First-principles data

Task: estimate the DFT-r2SCAN result for BaSO4-type NaBH4.
Answer: rms atomic displacement of sodium per Cartesian direction at 298 K 0.168 Å, rms atomic displacement of boron per Cartesian direction at 298 K 0.145 Å and rms atomic displacement of hydrogen per Cartesian direction at 298 K 0.224 Å

Q: What does BEEF-vdW give for CoFe6(0001) [R-3m] (11.3-Å-thick slab)?
A: The DOS near EF (about ±0.2 eV) is 0.913 states/eV per atom, the spin polarization P close to the Fermi level is -2.83 % and the maximum spin magnetic moment on a single atom is 2.864 μ_B.

Task: estimate the r2SCAN+U result for CoSm2BaO5 [Imm2] (temperature: 300) (remark: without scattering by spins).
Answer: largest principal value of the r2SCAN+U BTE lattice thermal conductivity tensor at 300 K 2.76 W m-1 K-1, average κL at 300 K without isotope scattering (r2SCAN+U, phonon BTE) 2.12 W m-1 K-1, lattice thermal conductivity along the a axis at 300 K from the Boltzmann transport equation with r2SCAN+U 2.76 W m-1 K-1, lattice contribution to the thermal conductivity along b at 300 K (Peierls–Boltzmann equation, r2SCAN with a Hubbard U correction) 1.53 W m-1 K-1 and c-axis lattice thermal conductivity at 300 K from the Boltzmann transport equation with r2SCAN+U 2.06 W m-1 K-1

Q: What does DFT-r2SCAN give for CrGe3 [P6/mmm]?
A: The formation energy per atom is 0.14 eV per atom.

Q: What does r2SCAN+rVV10 shifted to the HSE06 gap give for ordered Rb0.5Na1.5AgAs [Pm]?
A: The refractive index n at 35° from [100] (λ = 589 nm) is 3.07, the refractive index nb at 589 nm is 3.83 and the index of refraction at 589 nm for light polarized 47° from the c-axis is 3.91.

Task: estimate the r2SCAN+rVV10 result for BiMg2K2Sb [P4mm].
Answer: computed min. direct gap (incl. SOC) 1.02 eV

Q: What does optB88-vdW give for ordered Sn0.6Ge0.4 [R3m]?
A: The formation energy per atom is 0.03 eV per atom.

Q: What does r2SCAN+U give for PuAgRb2Cl6 [I4/m]?
A: The Rb 4p PDOS per atom integrated over occupied states is 6.0, the centre of gravity of the occupied Rb 4p states with respect to the top of the valence band is -10.33 eV, the Ag 4d PDOS per atom integrated over occupied states is 9.9, the centre of gravity of the occupied Ag 4d states with respect to the top of the valence band is -2.03 eV, the Pu 6d PDOS per atom integrated over occupied states is 1.9 and the Pu 5f PDOS per atom integrated over occupied states is 5.3.

Q: What does DFT-PBEsol give for Al3P2As [P-4m2]?
A: The lowest optical-branch frequency at the BZ center (negative for an imaginary mode) is 70.79 1/cm, the orientationally averaged electronic relative permittivity εr,∞ is 8.687, the average κL at 300 K is 37.60 W m-1 K-1, the 300 K lattice thermal conductivity (LTC) transverse to the c axis is 43.38 W m-1 K-1, the lattice thermal conductivity κL along c at 300 K is 26.04 W m-1 K-1 and the isotropic average of the lattice thermal conductivity tensor at 300 K in the absence of isotopic disorder is 37.60 W m-1 K-1.

Task: estimate the PBEsol+DMFT result for ordered Hf0.5Ti0.5Al [P4/mmm].
Answer: highest long-lived on-site d-electron moment in the paramagnetic (PM) phase 0.300 μ_B, largest instantaneous d-shell magnetic moment 1.642 μ_B and quasiparticle mass renormalisation 1.184

Q: What does DFT-r2SCAN give for Ga2RhY2 [C2/m]?
A: The elastic constant C44 is 54.0 GPa, the elastic constant C55 is 46.2 GPa, the elastic constant C66 is 51.8 GPa, the elastic constant C15 is -8.3 GPa, the elastic constant C25 is 10.6 GPa and the elastic constant C35 is -1.9 GPa.

Task: estimate the DFT-r2SCAN result for HgCd2PbSe4 [Aem2].
Answer: effective mass of electrons 0.52 m_0

Task: estimate the DFT (LDA) result for InAl2As2Bi [Pm].
Answer: formation energy per atom -0.21 eV per atom

Q: What does r2SCAN+U give for Ni11Mg6CuO18 [P1]?
A: The D_calc is 5.73 g/cc and the energy relative to the most stable decomposition products is 16 meV per atom.

Task: estimate the a hybrid's calculation of manganese's light (HSE06 ΔSCF on r2SCAN+U's structure, scaled to measurement) result for TaMg2La2Sr2SbO12 [P1].
Answer: emission energy Eem of Mn²⁺ 1.47 eV

Q: What does rev-vdW-DF2 give for GaBi3S3Te3 [Pm] (+1.2% isotropic strain within the (001) plane)?
A: The median optical transition energy E_med is 2.482 eV, the strain energy is 1.532 meV per atom and the mean in-plane stress (negative in compression) is 0.710 GPa.